Computed values

At the DFT-r2SCAN level, La2Ag6Ga3 [P-62m] shows an E above hull of 79 meV atom⁻¹, an energy of cohesion of 3.36 eV/atom, a DOS at E<sub>F</sub> of 0.41 per eV per atom, a bare electronic specific heat coefficient γ of 10.8 mJ/(mol K²) and a ρ<sub>calc</sub> of 7.99 g/cm3. At the DFT-r2SCAN level, ScMoB4 [Immm] shows an E above hull of 35 meV atom⁻¹, an energy of cohesion of 6.48 eV/atom, a DOS at E<sub>F</sub> of 0.31 per eV per atom, a bare electronic specific heat coefficient γ of 4.38 mJ/(mol K²) and a ρ<sub>calc</sub> of 5.59 g/cm3. At the DFT-r2SCAN level, the La-Mg-In compound La<sub>2</sub>MgIn<sub>8</sub> [No. 123] shows an E above hull of 25 meV atom⁻¹, an energy of cohesion of 3.05 eV/atom, a DOS at E<sub>F</sub> of 0.42 per eV per atom, a bare electronic specific heat coefficient γ of 10.9 mJ/(mol K²) and a ρ<sub>calc</sub> of 6.83 g/cm3. At the DFT-r2SCAN level, Ir<sub>2</sub>SnGe (iridium tin germanide) [No. 14] shows an E above hull of 0.0 meV atom⁻¹, an energy of cohesion of 5.67 eV/atom, a DOS at E<sub>F</sub> of 0.37 per eV per atom, a bare electronic specific heat coefficient γ of 3.48 mJ/(mol K²), a ρ<sub>calc</sub> of 13.89 g/cm3 and a formation energy per atom including spin-orbit coupling of -0.290 eV/atom. At the DFT-r2SCAN level, Pd<sub>5</sub>AuGe (palladium gold germanide) [No. 123] shows an E above hull of 9 meV atom⁻¹, an energy of cohesion of 4.25 eV/atom, a DOS at E<sub>F</sub> of 0.36 per eV per atom, a bare electronic specific heat coefficient γ of 5.95 mJ/(mol K²), a ρ<sub>calc</sub> of 11.97 g/cm3 and a formation energy per atom including spin-orbit coupling of -0.282 eV/atom. According to DFT-r2SCAN, the Ca-Ir-Zn compound Ca<sub>2</sub>Ir<sub>2</sub>Zn [No. 15] has an E above hull of 68 meV atom⁻¹, an energy of cohesion of 4.43 eV/atom, a DOS at E<sub>F</sub> of 0.47 per eV per atom, a bare electronic specific heat coefficient γ of 5.60 mJ/(mol K²), a ρ<sub>calc</sub> of 8.55 g/cm3 and a formation energy per atom including spin-orbit coupling of -0.441 eV/atom. According to DFT-r2SCAN, CeRh6Ge4 [P-6m2] has an E above hull of 0.0 meV atom⁻¹, an energy of cohesion of 5.52 eV/atom, a DOS at E<sub>F</sub> of 0.57 per eV per atom, a bare electronic specific heat coefficient γ of 14.9 mJ/(mol K²) and a ρ<sub>calc</sub> of 10.15 g/cm3. At the DFT-r2SCAN level, the La-Sc-In compound La<sub>9</sub>ScIn<sub>2</sub> [No. 123] shows an E above hull of 30 meV atom⁻¹, an energy of cohesion of 3.91 eV/atom, a DOS at E<sub>F</sub> of 1.03 per eV per atom, a bare electronic specific heat coefficient γ of 29.2 mJ/(mol K²) and a ρ<sub>calc</sub> of 6.36 g/cm3. According to DFT-r2SCAN, CaYCuSi<sub>3</sub> (calcium yttrium copper silicide) [No. 69] has an E above hull of 17 meV atom⁻¹, an energy of cohesion of 4.68 eV/atom, a DOS at E<sub>F</sub> of 0.34 per eV per atom, a bare electronic specific heat coefficient γ of 4.86 mJ/(mol K²) and a ρ<sub>calc</sub> of 3.96 g/cm3. At the DFT-r2SCAN level, As<sub>2</sub>S<sub>3</sub>Sc<sub>6</sub>Sn [No. 12] shows an E above hull of 63 meV atom⁻¹, an energy of cohesion of 5.17 eV/atom, a DOS at E<sub>F</sub> of 0.37 per eV per atom, a bare electronic specific heat coefficient γ of 10.4 mJ/(mol K²), a ρ<sub>calc</sub> of 4.40 g/cm3 and a formation energy per atom including spin-orbit coupling of -1.672 eV/atom. At the r²SCAN+U level, MgNiAu<sub>2</sub>O<sub>6</sub> (magnesium nickel gold oxide) [No. 15] shows an E above hull of 136 meV atom⁻¹, a DOS at E<sub>F</sub> of 0.33 per eV per atom, a bare electronic specific heat coefficient γ of 7.8 mJ/(mol K²), a ρ<sub>calc</sub> of 8.16 g/cm3 and a formation energy per atom including spin-orbit coupling of -0.878 eV/atom. At the r²SCAN+rVV10 level, TlYbInTe<sub>3</sub> (thallium ytterbium indium telluride) [No. 63] shows an E above hull of 54 meV atom⁻¹, an energy of cohesion of 3.34 eV/atom, a DOS at E<sub>F</sub> of 0.47 per eV per atom, a bare electronic specific heat coefficient γ of 6.66 mJ/(mol K²), a ρ<sub>calc</sub> of 7.24 g/cm3 and a formation energy per atom including spin-orbit coupling of -0.845 eV/atom. According to DFT-r2SCAN, La2Pd2Sn [Immm] has an E above hull of 0.0 meV atom⁻¹, an energy of cohesion of 4.82 eV/atom, a DOS at E<sub>F</sub> of 0.30 per eV per atom, a bare electronic specific heat coefficient γ of 3.55 mJ/(mol K²), a ρ<sub>calc</sub> of 8.28 g/cm3 and a formation energy per atom including spin-orbit coupling of -0.955 eV/atom. At the DFT-r2SCAN level, YTiS<sub>3</sub> (yttrium titanium sulfide) [No. 14] shows an E above hull of 86 meV atom⁻¹, an energy of cohesion of 5.47 eV/atom, a DOS at E<sub>F</sub> of 0.04 per eV per atom, a bare electronic specific heat coefficient γ of 0.45 mJ/(mol K²) and a ρ<sub>calc</sub> of 4.10 g/cm3. According to DFT-r2SCAN, spinel CuRh<sub>2</sub>Se<sub>4</sub> has an E above hull of 0.0 meV atom⁻¹, an energy of cohesion of 4.04 eV/atom, a DOS at E<sub>F</sub> of 0.75 per eV per atom, a bare electronic specific heat coefficient γ of 12.46 mJ/(mol K²) and a ρ<sub>calc</sub> of 7.11 g/cm3. In experiments on CuRh2Se4 (Fd-3m), the Sommerfeld coefficient is 21.07 mJ/(mol K²) (at up to 6 K, from the heat capacity, on a polycrystal). At the r²SCAN+rVV10 level, the Ba-Bi compound Ba<sub>2</sub>Bi [No. 62] shows an E above hull of 26 meV atom⁻¹, an energy of cohesion of 3.33 eV/atom, a DOS at E<sub>F</sub> of 0.07 per eV per atom, a bare electronic specific heat coefficient γ of 0.51 mJ/(mol K²), a ρ<sub>calc</sub> of 6.18 g/cm3 and a formation energy per atom including spin-orbit coupling of -0.986 eV/atom. According to DFT-r2SCAN, BiAlS<sub>2</sub> (bismuth aluminum sulfide) [No. 15] has an E above hull of 29 meV atom⁻¹, an energy of cohesion of 3.82 eV/atom, a DOS at E<sub>F</sub> of 0.10 per eV per atom, a bare electronic specific heat coefficient γ of 0.92 mJ/(mol K²), a ρ<sub>calc</sub> of 5.66 g/cm3 and a formation energy per atom including spin-orbit coupling of -0.853 eV/atom. At the DFT-r2SCAN level, the Re-Rh-Pt compound ReRh<sub>2</sub>Pt<sub>2</sub> [No. 139] shows an E above hull of 18 meV atom⁻¹, an energy of cohesion of 6.08 eV/atom, a DOS at E<sub>F</sub> of 0.96 per eV per atom, a bare electronic specific heat coefficient γ of 11.25 mJ/(mol K²), a ρ<sub>calc</sub> of 17.9 g/cm3 and a formation energy per atom including spin-orbit coupling of -0.115 eV/atom. At the DFT-r2SCAN level, NpMoC<sub>2</sub> (neptunium molybdenum carbide) [No. 62] shows an E above hull of 0.0 meV atom⁻¹, an energy of cohesion of 6.63 eV/atom, a DOS at E<sub>F</sub> of 0.45 per eV per atom, a bare electronic specific heat coefficient γ of 4.28 mJ/(mol K²), a ρ<sub>calc</sub> of 11.54 g/cm3 and a formation energy per atom including spin-orbit coupling of -0.355 eV/atom. At the r²SCAN+rVV10 level, La8Sb3Te4S [R-3m] shows an E above hull of 27 meV atom⁻¹, an energy of cohesion of 5.26 eV/atom, a DOS at E<sub>F</sub> of 0.47 per eV per atom, a bare electronic specific heat coefficient γ of 17.6 mJ/(mol K²), a ρ<sub>calc</sub> of 6.33 g/cm3 and a formation energy per atom including spin-orbit coupling of -1.805 eV/atom. At the DFT-r2SCAN level, the Sr-Y-In compound SrY<sub>2</sub>In<sub>3</sub> [No. 123] shows an E above hull of 20 meV atom⁻¹, an energy of cohesion of 3.45 eV/atom, a DOS at E<sub>F</sub> of 0.60 per eV per atom, a bare electronic specific heat coefficient γ of 8.46 mJ/(mol K²) and a ρ<sub>calc</sub> of 5.90 g/cm3. According to DFT-r2SCAN, WCr3 [Fm-3m] has an E above hull of 126 meV atom⁻¹, an energy of cohesion of 4.48 eV/atom, a DOS at E<sub>F</sub> of 0.20 per eV per atom, a bare electronic specific heat coefficient γ of 1.88 mJ/(mol K²), a ρ<sub>calc</sub> of 10.55 g/cm3 and a formation energy per atom including spin-orbit coupling of 0.134 eV/atom. At the DFT-r2SCAN level, Sc2Fe2C3 [C2/m] shows an E above hull of 106 meV atom⁻¹, an energy of cohesion of 6.02 eV/atom, a DOS at E<sub>F</sub> of 0.33 per eV per atom, a bare electronic specific heat coefficient γ of 5.53 mJ/(mol K²) and a ρ<sub>calc</sub> of 4.88 g/cm3. At the DFT-r2SCAN level, Sc<sub>6</sub>MgTe<sub>2</sub> (scandium magnesium telluride) [No. 189] shows an E above hull of 81 meV atom⁻¹, an energy of cohesion of 3.93 eV/atom, a DOS at E<sub>F</sub> of 0.82 per eV per atom, a bare electronic specific heat coefficient γ of 17.37 mJ/(mol K²), a ρ<sub>calc</sub> of 4.34 g/cm3 and a formation energy per atom including spin-orbit coupling of -0.542 eV/atom.